| formula | space group | system | theory | remark | result | experiment |
|---|---|---|---|---|---|---|
| EuPd$_2$Cu$_3$ intermetallic | P6/mmm | - | r²SCAN | - | atomic volume 16.4 Å³ per atom | - |
| CsGaS$_2$-mC16 | - | - | PBEsol | - | ΔH$_f$ -1.09 eV atom⁻¹ | - |
| B2 H12 Li2 N2 | P2$_1$2$_1$2$_1$ | - | r2SCAN+rVV10 | - | vibrational Helmholtz free energy at 50 K 213 meV/atom; vibrational Helmholtz free energy at 100 K 212 meV/atom; vibrational Helmholtz free energy at 200 K 207 meV/atom; vibrational Helmholtz free energy at 298 K 199 meV/atom; vibrational Helmholtz free energy at 600 K 152 meV/atom; vibrational Helmholtz free energy at 1000 K 54 meV/atom | - |
| Ga1 Se2 Te1 Y4 | P2/m | neutral vacancy on the Y sublattice (V$_{\mathrm{Y}}$) (next to 1 Ga, 3 Se and 2 Te), pure-element reservoirs, 32-atom supercell | HSE06 | doubtful: it includes the strain energy of another functional's geometry | energy of formation 1.84 eV | - |
| Bi2 Br1 O4 Pr1 | P4/mmm | electrons as charge carriers | HSE06 | - | (S²σ/τ)_max at T = 300 K 2.4 ×10¹⁰ W/(m K² s); (S²σ/τ)_max at T = 600 K 6.9 ×10¹⁰ W/(m K² s); (S²σ/τ)_max at T = 900 K 13 ×10¹⁰ W/(m K² s) | - |
| Y3Cu5 | Cmcm | - | r²SCAN | - | K$_0$ 77 GPa | - |
| RuIrGe2 | P4/mmm | - | r²SCAN | - | atomic volume 14.1 Å³ per atom | - |
| tin iridium sulfide SnIrS | P2$_1$/c | valence-band holes | r2SCAN + SOC | The undoped crystal's own electrons and holes change the coefficient by 10 μV/K or more up to 10¹⁹ per cm³ at 600 K and up to 10¹⁹ at 900 K, and the second set's often at heavier doping and lower temperature too. Those values hang on the gap, and on giving electrons and holes the same relaxation time. r2SCAN usually makes a gap too narrow. HSE06 gives these bands a gap of 0.70 eV | (S²σ/τ)_max at T = 300 K 3.5 ×10¹⁰ W/(m K² s); (S²σ/τ)_max at T = 600 K 11 ×10¹⁰ W/(m K² s); (S²σ/τ)_max at T = 900 K 20 ×10¹⁰ W/(m K² s) | - |
| NaBeAs | P63/mmc | - | r2SCAN shifted to the HSE06 gap | - | n$_o$(589 nm) 3.23; refractive index along the c axis at 589 nm 2.85 | - |
| 2H-barium manganite (10$\bar{1}$0) surface | P6$_3$/mmc | - | r2SCAN+U | - | surface energy σ 0.65 J m⁻² | - |
| Ag2 Ga2 S1 Se3 | C2 | - | r²SCAN | - | K$_0$ 52 GPa | - |
| DyMnCu4P3 | Pnma | - | r²SCAN | - | electric field gradient (EFG) V$_{zz}$ at manganese nuclei -1.71 ×10²¹ V/m²; asymmetry parameter of the electric field gradient at Mn 0.04; magnitude of e²qQ/h at the Mn site 13.6 MHz; highest Mn NQR frequency 4.08 MHz | - |
| YAl3N4 | Cm | Zn on Al's site | r2SCAN, against HSE06's band edges | - | donor ionisation energy (E$_C$ − E$_D$) 3.36 eV; E$_A$ − E$_V$ 0.98 eV; deepest defect transition level, from the nearer of the VBM and CBM 0.98 eV | - |
| lead platinum oxide Pb$_2$Pt$_3$O$_8$ | C2/m | - | r2SCAN+rVV10 | - | E_above_hull 59 meV/atom; cohesive energy (E$_{coh}$) 4.51 eV atom⁻¹; ρ$_{calc}$ 9.97 g/cm3; ΔH$_f$ (incl. SOC) -0.841 eV atom⁻¹ | - |
| SnSe (tin monoselenide) | P6$_3$mc | - | MACE-MPA-0 (machine-learned potential) | doubtful | atomic volume 34.0 Å³ per atom | SnSe (Fm-3m): volume = 27.27 Å³/atom (diffraction) |
| AgCd2InS4 | I-42m | holes | r2SCAN + SOC | The undoped crystal's own electrons and holes change the coefficient by 10 μV/K or more up to 10¹⁸ per cm³ at 900 K, and the second set's often at heavier doping and lower temperature too. Those values hang on the gap, and on giving electrons and holes the same relaxation time. r2SCAN usually makes a gap too narrow. HSE06 gives these bands a gap of 1.77 eV | Seebeck coefficient (1e+18 cm⁻³ doping, 300 K) 527 μV/K; Seebeck coefficient (1e+19 cm⁻³ doping, 300 K) 335 μV/K; Seebeck coefficient (1e+20 cm⁻³ doping, 300 K) 180 μV/K; Seebeck coefficient (1e+21 cm⁻³ doping, 300 K) 78 μV/K | - |